According to r2SCAN+rVV10, NbS2F2 (space group P-1) (at 300 K) has a wavenumber below which vibrational modes carry 50% of the heat current of 58 cm^-1 and a wavenumber below which vibrational modes carry 90% of the heat current of 128 cm^-1. According to r2SCAN, a (1 0 1) slab of HfZrAu (space group I4mm) (Au-terminated, with Zr beneath) has a WF of 4.2 eV. At the PBEsol+SOC level, MnGa4 (space group Im-3m) (remark: not the ground state) shows a calculated VBM–CBM gap of 0.0 eV. In the lab, it shows a band gap of 0 eV (a metal, no gap). At the r2SCAN+D3(BJ)+SOC level, PdPtAgGa (space group I4/mmm) shows an atomic volume of 15 A^3/atom. According to r2SCAN+rVV10 with HSE06 band edges, a Zn vacancy (V_Zn) in Ag2ZnSiTe4 (space group I-4) (remark: further charges may be stable) has an unpaired electron number in the q = -1 state of 1 and an unpaired electron number in the q = -2 state of 0.00. At the r2SCAN level, RbVO2(SO4)·3H2O (space group P2_1) shows a Rb-site V_zz of 3.16 ×10²¹ V/m², an EFG asymmetry (Rb) of 0.62, a Rb quadrupolar coupling magnitude of 10.2 MHz, a highest nuclear quadrupole resonance frequency of rubidium of 5.42 MHz, a V-site V_zz of -7.43 ×10²¹ V/m² and an EFG asymmetry (V) of 0.94. At the PBEsol level, a (0 1 0) slab of V2FePt3 (space group Cmmm) (11.3 Å film) (remark: not the ground state; doubtful) shows a DOS within ~0.2 eV of E_F of 1.110 states/eV per atom, a spin polarization ratio near the Fermi energy of -18.92 % and a maximum local spin moment of 2.359 μ_B. According to r2SCAN+rVV10, YScBiTe (space group R3m) has a Bi-site V_zz of 5.85 ×10²¹ V/m², an EFG asymmetry (Bi) of 0.00, a Bi quadrupolar coupling magnitude of 59.7 MHz, a highest nuclear quadrupole resonance frequency of bismuth of 9.95 MHz, a Te-site V_zz of 0.32 ×10²¹ V/m² and an EFG asymmetry (Te) of 0.00. According to r2SCAN, TaFeNiRu (space group Pmmm) has an unscreened Drude plasma energy of 4.77 eV, a smallest principal value of unscreened ħω_p of 4.44 eV, a first (lowest) plasmon energy of 16.07 eV, a solar absorptance at zero transmittance of 40 %, a luminous transmittance T_lum for a 10 nm thin film of 10 % and a hyperbolic window width of 0.00 eV. According to r2SCAN, RhTi3Te6 (space group R-3) has a volume-normalized absorption cross section of a small nanosphere in water (400–700 nm) of 16 μm²/μm³ and a volume-normalized absorption cross section of a small nanosphere in water (700–1350 nm) of 7.1 μm²/μm³. At the HSE06 + SOC level, free holes in As2Se2S (space group R-3m) shows a maximum S²σ/τ at 300 K of 25 ×10¹⁰ W/(m K² s), a maximum S²σ/τ at 600 K of 62 ×10¹⁰ W/(m K² s) and a maximum S²σ/τ at 900 K of 93 ×10¹⁰ W/(m K² s). According to r2SCAN+rVV10, Y6Ge2SiSe3 (space group C2/m) has an unscreened Drude plasma energy of 2.16 eV, a smallest principal value of unscreened ħω_p of 1.93 eV, a first (lowest) plasmon energy of 15.68 eV, a solar absorptance at zero transmittance of 61 %, a luminous transmittance T_lum for a 10 nm thin film of 44 % and a hyperbolic window width of 0.00 eV. At the r2SCAN level, YMg14Si (space group Amm2) shows a Drude plasma energy ħΩ_p of 4.07 eV, an rms band velocity at the Fermi level of 6.08 ×10⁵ m/s, a ρ·λ of 19.5 ×10⁻¹⁶ Ω m², a smallest principal plasma frequency of 3.48 eV, a maximum plasma frequency of 4.43 eV and a ρ × λ (best axis) of 16.6 ×10⁻¹⁶ Ω m². At the r2SCAN level, Bi2W3O10(TeO3)2 (space group C2/c) shows an E above hull of 0.0 meV atom⁻¹, an E_coh per atom of 5.23 eV atom⁻¹, a density ρ of 7.68 g/cc and a formation energy with SOC of -1.758 eV atom⁻¹. At the r2SCAN+D3(BJ) level, coronene (C24H12) (at 2 GPa) (remark: without LO-TO splitting) shows a top zone-centre optical mode of 3240 cm^-1. At the r2SCAN+U level, CeSiBO5 (space group P31) shows an rms atomic displacement of cerium per Cartesian direction at 298 K of 0.068 Å, an rms atomic displacement of silicon per Cartesian direction at 298 K of 0.061 Å, an rms atomic displacement of boron per Cartesian direction at 298 K of 0.067 Å and an rms atomic displacement of oxygen per Cartesian direction at 298 K of 0.083 Å. According to r2SCAN+rVV10, AgCuAl2Te4 (space group I-42m) (at 300 K) has a phononic part of the thermal conductivity of 3.9 W/m·K, an isotope-pure lattice thermal conductivity (LTC) of 3.9 W/m·K, a κ_lat (grain size 100 nm) of 2.2 W/m·K, a lattice component of thermal diffusivity of 2.8 mm²/s, a constant-volume heat capacity of 1.37 MJ/(m³ K) and an anharmonic linewidth/frequency (heat-capacity-weighted, %) of 1.8. According to PBEsol, Cs2TeBr4I2 (space group C2/m) (remark: doubtful: it relaxed to a cell whose proportions differ from the given one's by over 8%; without LO-TO splitting) has a top zone-centre optical mode of 188 cm^-1. At the r2SCAN level, La9AlGe3S21 (space group R3) shows an E above hull of 0.0 meV atom⁻¹, an E_coh per atom of 5.23 eV atom⁻¹ and a density ρ of 4.42 g/cc. According to r2SCAN, CsZrF5 (space group P4/mmm) has an E above hull of 68 meV atom⁻¹, an E_coh per atom of 5.32 eV atom⁻¹ and a density ρ of 3.47 g/cc. According to r2SCAN, Zn3TeS2 (space group Cc) has a shortest Zn–S distance of 2.34 Å and a shortest Zn–Te distance of 2.59 Å. According to r2SCAN, cubic antiperovskite Ca3SbN has a per-atom electron population of the occupied Sb(5s) states of 1.8, a DOS-weighted average of E − E_VBM over occupied Sb 5s states of -8.84 eV, a per-atom electron population of the occupied Sb(5p) states of 4.9, a DOS-weighted average of E − E_VBM over occupied Sb 5p states of -1.99 eV, a per-atom electron population of the occupied N(2p) states of 4.9 and a DOS-weighted average of E − E_VBM over occupied N 2p states of -1.58 eV. At the r2SCAN level, Ca2PtCu3Al4 (space group P-4m2) shows a color coordinate L* of 87, a CIELAB a* (+ red, − green) of -1, a b* value of 8 and a C* of 9. According to r2SCAN + SOC, conduction-band electrons in CaFe2O4-type calcium gallate has a thermoelectric power at 600 K and a carrier density of 1e+18 cm⁻³ of -439 uV/K, a thermoelectric power at 600 K and a carrier density of 1e+19 cm⁻³ of -246 uV/K and a thermoelectric power at 600 K and a carrier density of 1e+20 cm⁻³ of -89 uV/K. At the r2SCAN level, Y3RhIr2Sn3 (space group P-62m) shows a volume-normalized absorption cross section of a small nanosphere in water (400–700 nm) of 12 μm²/μm³ and a volume-normalized absorption cross section of a small nanosphere in water (700–1350 nm) of 6.2 μm²/μm³. At the r2SCAN level, Y2Pt3AgGa4 (space group P-4m2) shows a DOS at E_F with SOC of 0.49 per eV per atom. At the r2SCAN with HSE06's shift level, amorphous 69.2SnO2-20.9HfO2-5.5Al2O3-4.4In2O3 (mol%) (remark: a learned potential made the glass) shows a calculated Tauc gap of 3.012 eV and a refractive index at a wavelength of 633 nm of 2.032. According to r2SCAN, Heusler ErPd2Sn has a bulk elastic modulus of 124 GPa. At the r2SCAN's bands fitted to HSE06's (with spin-orbit coupling) level, Co3RhSn3Ge3Te6 (space group R-3) shows an energy gap E_g of the band structure used, at the HSE06+SOC level of 0.93 eV. At the r2SCAN level, PbFCl-type lanthanum fluoride selenide (space group P4/nmm) shows a valence-band separation E_v1 − E_v2 of 0.00 eV. At the HSE06 level, the (010) surface of V2IrTe6 (space group C2/m) (7.9 Å film) shows a total magnetic moment per atom of 0.3 Bohr magnetons per atom. According to r2SCAN, LaMgN3 (space group P-1) has a formation energy from the elements of -0.8 eV atom⁻¹.